According to SevenNet-l3i5 (machine-learned potential), AgBi$_2$F$_8$ (#12) has an atomic volume of 14 A^3/atom.

According to DFT (PBEsol), SrCeN2 (R-3m) has a formation energy from the elements of -1.3 eV/atom.

At the DFT (r2SCAN) level, TaRuB (Pmma) shows a reflectivity at 450 nm of 55 %, a reflectivity at 550 nm of 55 %, a reflectivity at 633 nm of 54 % and a reflectivity at 650 nm of 55 %.

According to r²SCAN+rVV10, Hf2Sn (Pnma) has a mass density of 12.39 g/cm³, an E$_{compound}$ − E$_{competing}$ phases of 24 meV/atom, an E$_{coh}$ of 6.01 eV/atom and a DOS at E$_F$ of 0.63 per eV per atom.

At the r²SCAN + SOC level, electron transport in In$_2$AlN$_3$ (#36) shows a Seebeck coefficient S at room temperature and doping concentration 1e+18 cm⁻³ of -258 uV/K, a Seebeck coefficient S at room temperature and doping concentration 1e+19 cm⁻³ of -97 uV/K and a Seebeck coefficient S at room temperature and doping concentration 1e+20 cm⁻³ of -27 uV/K.

At the DFT (r2SCAN) level, La$_4$Cu$_2$O (#139) shows a reflectivity at 450 nm of 49 %, a reflectivity at 550 nm of 56 %, a reflectivity at 633 nm of 56 % and a reflectivity at 650 nm of 56 %.

At the r²SCAN+rVV10 level, Cu$_{12}$Sb$_3$AsS$_{16}$ (#38) shows a net spin moment of 0.0 μB/atom.

At the r²SCAN+rVV10 level, melt-quenched amorphous GeAsTeSe (atomic ratio Ge:As:Te:Se = 11:11:16:62) (remark: a learned potential made the glass) shows a ρ of 4.562 g/cm³, a modulus of elasticity of 15.138 GPa, an average atomic coordination of 2.360, an average nearest-neighbor bond length of 2.451 Å and a formation energy of -0.044 eV/atom.

At the SevenNet-l3i5 (machine-learned potential) level, Ti$_2$TaNbNi$_2$Si$_{10}$ (#139) shows a second-order elastic constant C$_{44}$ of 9.80 GPa, a ν (Hill average) of 0.415, a longitudinal wave velocity of the polycrystalline aggregate of 5.725 km/s, a polycrystalline transverse sound velocity of 2.182 km/s and a Debye temperature Θ$_D$ from the average sound velocity of 301.5 K.

At the DFT (r2SCAN) level, La$_3$Ni$_2$Zn$_4$ (#12) shows an ε′(633 nm) of -7.6 and an imaginary relative permittivity (2nk) at 633 nm of 15.

According to hybrid DFT (HSE06), CaMg$_3$Bi$_3$ (#148) has a calculated band gap in the presence of spin-orbit coupling of 0.00 eV.

At the DFT (r2SCAN) level, C$_{14}$H$_{20}$Cl$_2$N$_2$Na$_2$O$_7$S$_2$ (#5) shows a Kurtz–Perry effective second-harmonic generation coefficient d$_{KP}$ of 0.33 pm/V, a largest second-harmonic generation d coefficient for all-parallel polarisations of 0.50 pm/V and a Miller's ratio of 0.064 pm/V.

At the DFT (r2SCAN) level, Sc3RhCo2Ge3 (Amm2) shows an atomic volume of 16 A^3/atom.

According to r²SCAN+rVV10, P4/mmm TaRu(101) on P63mc AlN(11-20) has a shortest interfacial contact distance of 2.01 Å and an interfacial dipole of 0.658 eV.

At the r²SCAN+rVV10 level, the cubic ZrC(100)/orthorhombic Bi$_2$Al$_4$O$_9$(010) interface (remark: this method failed a lab check: work of separation) shows an interfacial work of separation of 0.447 J/m2.

According to DFT (PBEsol), BaAg2As2 (I4/mmm) has a mass density of 7.404 g/cm³, an average distance from each atom to its closest neighbor of 2.813 Å, a lattice constant a of 4.484 Å, a lattice constant c of 11.22 Å and an average of the 4 shortest interatomic distances from the Ag site of 2.693 Å. In experiments on it, a = 4.603, c = 10.867 Å (single crystal, 295 K, single-crystal and powder X-ray diffraction).

At the DFT (r2SCAN) level, TiAgIn2 (P4/mmm) shows a Ti 3d projected DOS at the Fermi level (states/eV per Ti atom) of 0.85, an Ag 4d projected DOS at the Fermi level (states/eV per Ag atom) of 0.041, an In 5s projected DOS at the Fermi level (states/eV per In atom) of 0.017 and an In 5p projected DOS at the Fermi level (states/eV per In atom) of 0.16.

According to hybrid DFT (HSE06), Mg$_2$CoZn$_2$In (#12) has a calculated band gap of 0.0 eV.

At the r²SCAN + SOC level, GaSnON (#29) shows a spin-splitting energy ΔE (VB) of 0.00 meV, a spin splitting of the conduction band of 0.00 meV and a SOC-induced spin-splitting parameter α (conduction band) of 0.15 eV Å.

At the DFT (r2SCAN) level, RbErTe$_2$ (#166) (on the lattice of KErTe2) (remark: doubtful) shows an electronic density of states near the Fermi level (within about 0.2 eV) of 1.261 states/eV per atom.

At the r²SCAN+rVV10 level, KAuS (#63) shows a lattice vibrational free energy at 50 K of 25 meV/atom, a lattice vibrational free energy at 100 K of 18 meV/atom, a lattice vibrational free energy at 200 K of -10 meV/atom, a lattice vibrational free energy at 298 K of -48 meV/atom, a lattice vibrational free energy at 600 K of -210 meV/atom and a lattice vibrational free energy at 1000 K of -483 meV/atom.

At the DFT-LDA level, BeZnTe$_2$ (#8) shows a directionally averaged hole effective mass (harmonic mean) of 0.250 mₑ.

At the r²SCAN+rVV10 level, the (11-24) surface of KZnSb (P63/mmc) (ending in KZnSb over KZnSb, from the bulk band edges) shows a surface ionization potential (IP) of 3.8 eV.

According to r²SCAN+rVV10 with HSE06 band edges, a selenium monovacancy in As$_2$Se$_3$ (#12) (site 4i at 0.47 0 0.71) (remark: further charges may be stable) has a zero-phonon line for hole capture in charge state +1 of 0.66 eV, a Franck–Condon shift for hole capture at charge +1 of 0.53 eV, a mean phonon energy of the q → q + 1 hole-capture transition with q = +1 of 11 meV, a lower bound on the Huang–Rhys factor S for hole capture in charge state +1 of 47.2 and a classical activation energy for non-radiative capture of a hole by the defect with charge +1 of 0.01 eV.

According to DFT (r2SCAN), WFe$_2$ Laves phase has an energy cost of the most favourable interchange of two atoms of different species of 1.05 eV.

At the Boltzmann equation in PET-MAD, on a structure that the potential relaxed and DFT didn't level, Na$_7$Au$_9$S$_8$ (#5) (temperature: 300) shows an off-diagonal fraction κ$_{OD}$/κ$_L$ at room temperature (phonon Boltzmann transport, MLFF) of 29.00 %, a four-phonon scattering fraction for heat-carrying phonons at room temperature (BTE, MLIP) of 19.0 %, a phonon MFP at 50% of cumulative κ$_L$ at room temperature from the Boltzmann transport equation with an MLIP of 14.6 nm, a κ$_L$ along a at room temperature (MLIP, BTE) of 0.60 W/(m·K), a lattice thermal conductivity κ$_b$ at room temperature from BTE calculations with an ML potential of 0.59 W/(m·K) and a phonon thermal conductivity along the c axis at room temperature from the BTE with an ML potential of 0.64 W/(m·K).

According to r²SCAN+rVV10, InTaS$_2$ (#194) has a Drude plasma frequency of 3.12 eV, a root-mean-square Fermi velocity of 4.46 ×10⁵ m/s, a ρ$_0$ × λ of 24.2 ×10⁻¹⁶ Ω m², a lowest plasma frequency ω$_p$ of 2.54 eV, a largest principal plasma frequency of 3.37 eV and a ρ$_{0λ}$ along the best axis of 20.6 ×10⁻¹⁶ Ω m².

At the r²SCAN+rVV10 with HSE06 band edges level, interstitial H in WSeS (P-6m2) (in the growth that favours it most) shows an energy of formation for net charge +1 with the electron chemical potential at the VBM of 0.79 eV, an energy of formation for net charge 0 with the electron chemical potential at the VBM of 1.91 eV and an energy of formation for net charge -1 with the electron chemical potential at the VBM of 3.83 eV.

At the hybrid DFT (HSE06) level, Ca2SSe (R-3m) (+0.75% biaxial strain in the (0001) plane) shows a calculated band gap of 3.2 eV.

At the DFT (r2SCAN) level, Ca2Fe3CoSi4 (C222) (remark: doubtful) shows a net spin moment of 0.5 μB/atom.

At the DFT (PBEsol) level, Sr$_2$CoPO$_6$ (#225) shows a bulk elastic modulus of 176 GPa.

At the DFT (r2SCAN) level, Ca2Ni3IrP4 (P-4m2) shows a N(E$_F$) including spin-orbit coupling of 0.41 per eV per atom and a cohesive energy per atom with spin-orbit coupling (SOC) of 4.66 eV/atom.